| Formula | Symmetry | Theory | Remark | Total magnetic moment per atom [μ_B/atom] | observed |
|---|---|---|---|---|---|
| Na3NdAs | P4/nmm | DFT-r2SCAN | 4f moments left out | 0.00 | - |
| europium dicarbide | I4/mmm | DFT-r2SCAN | - | 0.00 | saturation moment per atom = 2.333 μB (magnetization) |